cubic Al1 Au2 in Fm-3m
functional: DFT-PBEsol
cell volume per atom: 18 A^3/atom

monoclinic Cd3 Mg1 S2 Se2 in Pm
functional: DFT (LDA)
cell volume per atom: 25 A^3/atom

monoclinic K2 S6 Ti1 Y2 in C2/m
functional: r2SCAN+rVV10
cell volume per atom: 26 A^3/atom

orthorhombic Ge1 Pd2 Si1 V2 in Pmc2_1
functional: DFT (r2SCAN)
cell volume per atom: 14 A^3/atom

tetragonal Ag4 Cu1 Y5 in P4/mmm
functional: DFT (r2SCAN)
cell volume per atom: 23 A^3/atom

trigonal Al1 As1 Cs1 H1 in P3m1, +1.6% biaxial strain in the (0001) plane
functional: PET-OMat-S+D3(BJ) (machine-learned potential)
cell volume per atom: 25 A^3/atom

orthorhombic Cs1 Cu1 Gd1 S3 in Cmcm
functional: r2SCAN+rVV10
cell volume per atom: 26 A^3/atom

MgHg4SeTe4 in Imm2, at 4 GPa
functional: PET-OMAD-S (machine-learned potential)
cell volume per atom: 30 A^3/atom

orthorhombic Hf1 Si2 Zn1 in Pmma
functional: DFT (r2SCAN)
cell volume per atom: 16 A^3/atom

monoclinic Ir1 Ni2 Te4 in C2/m
functional: DFT (r2SCAN)
cell volume per atom: 21 A^3/atom

TiSn15S32 in R-3m
functional: r2SCANh
cell volume per atom: 23 A^3/atom

zinc-blende HgSe in F-43m
functional: DFT-PBEsol
cell volume per atom: 29 A^3/atom
experimental value: volume 27.98 Å³/atom (diffraction)